Boltzmann equation in PET-MAD, on a structure that the potential relaxed and DFT didn't gives indium mononitride (space group F-43m) (temperature: 300, grain: 20) a mean lattice thermal conductivity in grains of 20 nm at 300 K by the Boltzmann equation in a learned potential of 14.16 W/(m K).
r2SCAN+rVV10 gives CaFeOSe (space group P2_1) a calculated band gap of 1.30 eV. In experiments on CaFeOSe (Pnma), the optical gap is 1.83 eV (taking the gap as indirect, at room temperature, by optical absorption, on a single crystal).
HSE06 hybrid DFT predicts that C32H28Cl2CuN4 (space group P-1) has a sizes of the largest moments within atomic spheres (Cu) of 0.66 μB.
r2SCAN meta-GGA gives CaInGa4 (space group P6/mmm) an energy of formation of -0.24 eV per atom.
DFT (PBEsol) gives Ta3Ga4 (space group Immm) a volume of 15.9 Å³ per atom.
B3PW91 gives ordered Ag2SiTe0.5S0.5Se2 (space group Cm) (1/1 SL) a calculated band gap of 2.11 eV.
PBEsol+SOC gives NdCo2Cd (space group Pmma) (remark: 4f moments left out) a density of states within about 0.2 eV of the Fermi level of 1.112 states/eV per atom, a largest spin moment on one atom of 1.400 μB and a largest orbital moment on one atom, in size of 0.109 μB.
r2SCAN+U+rVV10 predicts that KGe2VCl8 (space group P-1) has a quadrupole coupling size (Ge) of 82.0 MHz, a highest NQR line (Ge) of 13.6 MHz, a field gradient Vzz (V) of -7.71 ×10²¹ V/m², a field gradient's asymmetry (V) of 0.19, a quadrupole coupling size (V) of 9.69 MHz and a highest NQR line (V) of 2.07 MHz.
r2SCAN meta-GGA gives Hf substituting for Al in glassy Al50N50 (arithmetic mean over sites) (remark: the same calculation in HSE06 failed its lab check in oxides; a learned potential made the glass) a transition level above valence band (+1/0) of 2.37 eV, a transition level above valence band (0/-1) of 2.56 eV and a transition level above valence band (+1/-1) of 2.47 eV.
r2SCAN+U predicts that Ba3MnGe2O8 (space group P-3m1) has a shear modulus of 46.2 GPa, a Young's modulus of 119 GPa, a Poisson ratio of 0.28, a density of 5.71 g/cm³, a hydrostatic bulk modulus of 91.1 GPa and a universal anisotropy index of 0.51.
r2SCAN+rVV10 gives Ga2AmCl8 (space group P2/c) a mean Bader charge (Ga) of 1.65 e, a mean Bader charge (Am) of 1.59 e and a mean Bader charge (Cl) of -0.61 e.
r2SCAN meta-GGA predicts that ScHfSnC (space group P-3m1) has an interband ε2 (3 eV) of 11 and an interband ε2 (5 eV) of 10.